Computed values

Tl₇ReP₈O₁₆F₁₆ (space group C2/m) (pH: 7) was studied in a Pourbaix diagram (r2SCAN+rVV10, with tabulated energies of ions and oxides), where its ΔG_pbx (pH 7, 1.23 V) equals 0.70 eV per atom, its proportion of atoms other than O and H forming aqueous or gaseous species at 1.23 V and pH 7 equals 78 % and its volume of oxygen-bearing solid decomposition products relative to the original volume at 1.23 V and pH 7 equals 0.3. NaBa₄B₃N₆ (space group Im3̄m) (pH: 7) was studied in a Pourbaix diagram (r2SCAN, with tabulated energies of ions and oxides), where its ΔG_pbx (pH 7, 1.23 V) equals 3.23 eV per atom, its proportion of atoms other than O and H forming aqueous or gaseous species at 1.23 V and pH 7 equals 100 % and its volume of oxygen-bearing solid decomposition products relative to the original volume at 1.23 V and pH 7 equals 0.0.